Sr2La4Mg2RuO12 (space group I4/mmm) was studied in hybrid DFT (HSE06), where its calculated electronic band gap equals 0.00 eV.
Within hybrid DFT (HSE06), Tl2Cu2SnS4 (space group Ibam) is found to have a calculated electronic band gap of 1.28 eV. Measurements on it find a band gap of 1.4 eV (powder).
CsThIr3Si3 (space group P4/nmm, tetragonal) was studied in r²SCAN+rVV10, where its calculated electronic band gap equals 0.00 eV.
Lu4Zr3O12 (space group P-1, triclinic) was studied in hybrid DFT (HSE06), where its calculated electronic band gap equals 5.84 eV.